Simulation summary

r2SCAN+rVV10 predicts that rhombohedral InNaTe2 (#166) has a formation energy of -0.70 eV per atom.

r²SCAN gives orthorhombic ThBaO3 (#74) (remark: without LO-TO splitting) a highest zone-center phonon frequency of 692 cm⁻¹.

r²SCAN predicts that rhombohedral HfVO7As (#146) has an energy above competing phases of 3 meV/atom.

PBEsol with the coupling to phonons gives hexagonal Au5Cu (#189) a Sommerfeld coefficient γ of 5.29 mJ/(mol K²).

r²SCAN gives triclinic In2ZnLi2S5 (#2) a volume of 18.2 Å³ per atom.

LDA gives tetragonal BaLi2SiSe4 (#121) a depth of absorption at 30.4 nm by TDDFT of 157.6 nm, a depth of absorption at 58.4 nm by TDDFT of 17.0 nm, a reflectance at 30.4 nm by TDDFT of 0.21 %, a reflectance at 58.4 nm by TDDFT of 5.3 % and a depth of absorption at 30.4 nm over that at 58.4 nm of 9.3.

r²SCAN predicts that NaLa2Ir (Fm-3m) has a density of 7.98 g/cm³, an energy above competing phases of 285 meV/atom, a cohesive energy of 4.24 eV/atom and a states at Fermi level of 0.75 per eV per atom.

r²SCAN predicts that hexagonal K2GeF6 (#186) has a density of 3.38 g/cm³, an energy above competing phases of -64 meV/atom and a cohesive energy of 4.20 eV/atom. As measured, K2GeF6 (hexagonal) has a density of 3.32 g/cm³.

PBEsol gives rocksalt TiC (#225) (at 12 gigapascals) a Poisson's ratio (Hill average) of 0.229, a longitudinal speed of sound in a polycrystal of 10.65 km/s, a transverse speed of sound in a polycrystal of 6.311 km/s and an elastic Debye temperature of 983.0 K. In experiments on TiC (Fm-3m) at ambient pressure, the Poisson's ratio is 0.191, the longitudinal speed of sound is 10.09 km/s (ceramic, 96% dense, pulse-echo ultrasonic), the transverse speed of sound is 6.1 km/s (ceramic, 96% dense, pulse-echo ultrasonic) and the Debye temperature is 845 K (calorimetric, per gram-atom of alloy, low-temperature heat capacity).

rVV10 gives a free-standing 2D crystal of alpha-GeS (2-layer slab) (remark: doubtful: the k-mesh, or the interpolation on it, may be too coarse) a cleavage energy of 0.53 J/m².

r²SCAN predicts that tetragonal Nb3Ti2Hf2H (#119) has a density of 8.97 g/cm³, an energy above competing phases of 95 meV/atom, a cohesive energy of 5.49 eV/atom and a states at Fermi level of 0.93 per eV per atom.

PBEsol gives rock-salt BaSe (Fm-3m) a lattice constant a of 6.550 Å, a density of 5.112 g/cm³, a mean distance to the nearest neighbour of 3.275 Å and a mean distance from Ba to its 6 nearest neighbours of 3.275 Å. Measurements on it find a = 6.633 Å (cubic) and a density of 5.02 g/cm³ (cubic, 298 K).

WC predicts that tetragonal CdMgTe2 (#122) has a computed band gap of 1.48 eV.

r²SCAN predicts that rhombohedral Li3H (#166) has a formation energy of -0.18 eV per atom.

r²SCAN gives tetragonal Re2BaO8 (#87) a density of 4.14 g/cm³, an energy above competing phases of 13 meV/atom and a cohesive energy of 5.81 eV/atom. Experiment gives Re2BaO8 (phase not stated) a density of 5.91 g/cm³.

PBEsol gives zincblende CdS (#216) (ε_biax = +0.75% in the (110) plane) a density of 4.824 g/cm³, a mean distance to the nearest neighbour of 2.526 Å, a shortest distance from S to its first shell of neighbours of 2.526 Å, a longest distance from S to its first shell of neighbours of 2.529 Å and a strain normal to the (110) plane of -0.761 %. As measured, unstrained CdS (cubic, F-43m) has a density of 4.82 g/cm³.

PBEsol predicts that monoclinic SrCsCl3 (#8) has a formation energy of -2.35 eV per atom.

HSE06 predicts that tetragonal ZnCdS2 (#115) has a computed band gap of 2.56 eV.

r²SCAN gives Ca5Si2N6 (C2/m) a formation energy of -1.33 eV per atom.

r2SCAN+rVV10 predicts that trigonal TaHgO3 (#162) has a formation energy of -2.24 eV per atom.

r²SCAN gives AlB2-type MgB2 (at 10 gigapascals) a volume of 9.0 Å³ per atom. Experimentally, MgB2 (P6/mmm) at ambient pressure has a volume of 9.68 Å³/atom (diffraction).

r2SCAN+rVV10 predicts that orthorhombic GeAs2S (#31) has a mean electron effective mass of 0.28 electron masses.

r2SCAN+rVV10 predicts that paradamite (Zn2AsO5H) has a net magnetic moment of 0.00 μB per atom.

r²SCAN gives tetragonal Tl2SiOF4 (#127) a volume of 15.8 Å³ per atom.

r2SCAN+rVV10 predicts that orthorhombic TlKTe3 (#44) has a lowest optical vibration at Γ of 23 cm⁻¹ and a highest vibration at Γ, with the longitudinal shift of 154 cm⁻¹.

PBE+D3(BJ) predicts that a sheet of Sb2Se2Te (two layers, turned 180°, Se over Se) has a computed smallest direct gap of 0.417 eV.

PBEsol gives monoclinic Al2GaP2Sb (#8) a lowest optical phonon at the zone centre (negative if imaginary) of 71.89 cm⁻¹.

PBEsol gives GaAlN2 (P3m1) (-1% biaxial strain in the (11-20) plane) a volume of 10.8 Å³ per atom.

r²SCAN gives pyrochlore Sc2Mn2O7 a formation energy of -2.87 eV per atom.

r²SCAN gives ilmenite-type NiMnO3 (R-3) a density of 5.77 g/cm³, an energy above competing phases of -59 meV/atom and a cohesive energy of 5.03 eV/atom.

PBEsol predicts that tetragonal WTiN (#129) has an elastic constant C33 of 341.4 GPa, an elastic constant C44 of 75.23 GPa, a Drude plasma energy (mean over directions) of 5.255 eV, a Drude plasma energy (in the basal plane) of 6.221 eV, a Drude plasma energy (along c) of 2.329 eV and a resistivity times mean free path, ρλ (mean over directions) of 7.821 10⁻¹⁶ Ω m².

r2SCAN+rVV10 gives monoclinic Hf3K2Se3S3 (#8) a net magnetic moment of 0.00 μB per atom.